First-principles data

Cu2NiZn (P4/mmm) by first-order quasi-harmonic phonons in HSE06 (with r²SCAN's k-mesh correction) -> HSE06 equilibrium volume at 300 K with phonon contributions 12.07 Å3/atom, fraction of the positive contribution to thermal expansion canceled by modes with negative Grüneisen parameters at 300 K (HSE06) 0.00 %; vs measured: volume = 12.01 Å³/atom (diffraction)